wulfenite (PbMoO4) (I41/a): calculated and measured properties

Density: calculated: HSEsol 6.98 g/cm³; r2SCANh 6.82 g/cm³; DFT (r2SCAN) 6.79 g/cm³; DFT (PBEsol) 6.917 g/cm³; HSE06+D3 6.96 g/cm³; hybrid DFT (HSE06) 6.7 g/cm³; r2SCAN+U 6.79 g/cm³; r2SCAN+rVV10 6.92 g/cm³; rev-vdW-DF2 6.74 g/cm³; DFT (PBE) 6.525 g/cm³ | experiment: 6.7 g/cm³ (tetragonal, 298 K); 6.9 g/cm³ (scheelite type, single crystal)
C44: calculated: B3LYP 23.1 GPa; r2SCAN0 27.8 GPa; PBE0 25.1 GPa; DFT (r2SCAN) 26.8 GPa; PET-OMAD-S (machine-learned potential) 23.86 GPa; optB88-vdW 26.8 GPa; r2SCAN+rVV10 28.5 GPa; hybrid DFT (HSE06) 24.6 GPa; DFT (LDA) 26.9 GPa; DFT (PBE) 22.8 GPa; DFT (PBEsol) 25.92 GPa; AM05 24 GPa; vdW-DF-cx 26.7 GPa; r2SCANh 27.3 GPa | experiment: 26.4 GPa (wulfenite, single crystal, 298 K); 26.7 GPa (experiment of Coquin 1971)
Young's modulus: calculated: PBE0 64.3 GPa; optB88-vdW 71.4 GPa; rev-vdW-DF2 70.8 GPa; DFT (r2SCAN) 70 GPa; r2SCAN+U 70 GPa; hybrid DFT (HSE06) 63.2 GPa; DFT (LDA) 75.1 GPa; vdW-DF2 64.5 GPa; SCAN 68.4 GPa; PET-OMAD-S (machine-learned potential) 66.1 GPa; vdW-DF-cx 72.1 GPa; DFT (PBEsol) 71.2 GPa; DFT (PBE) 60.9 GPa; LAK 67.6 GPa | experiment: 66 GPa
Debye temperature: calculated: DFT (PBEsol) 267.5 K; DFT (r2SCAN) 267 K; PET-OMAD-S (machine-learned potential) 257.7 K; PET-OMat-S (machine-learned potential) 250.5 K | experiment: 190 K (from elastic constants)
Lattice thermal conductivity at 300 K: calculated: Boltzmann equation in the hybrid HSE06 0.881 W/(m K); DFT (r2SCAN) 1.306 W/(m K); Boltzmann equation in PET-MAD, on a structure that the potential relaxed and DFT didn't, by the Boltzmann equation in a learned potential 1.28 W/(m K); Boltzmann equation in r2SCAN+U 1.33 W/(m K); Boltzmann equation in r2SCAN 1.33 W/(m K); PET-MAD-S 1.6 (machine-learned potential) 1.224 W/(m K); DFT (PBEsol) 1.346 W/(m K); Boltzmann equation in PBEsol 1.38 W/(m K); PET-OMAD-S (machine-learned potential) 1.268 W/(m K); PET-OMat-S (machine-learned potential) 0.878 W/(m K) | experiment: 1.5 W/(m K) (thermal conductivity, scheelite, single crystal, 298 K)
Heat capacity at 300 K: calculated: PBEsol, quasi-harmonic to first order, at constant pressure, with the electrons' part, if any 121.2 J/(K mol PbMoO4); PET-OMAD-S (machine-learned potential) 121.5 J/(K mol PbMoO4); DFT (PBEsol) 120.7 J/(K mol PbMoO4) | experiment: 123.4 J/(mol K) (heat capacity, 298 K); 119.7 J/(mol K) (heat capacity, 298.15 K); 119 J/(mol K) (heat capacity, 298.15 K, adiabatic calorimetry)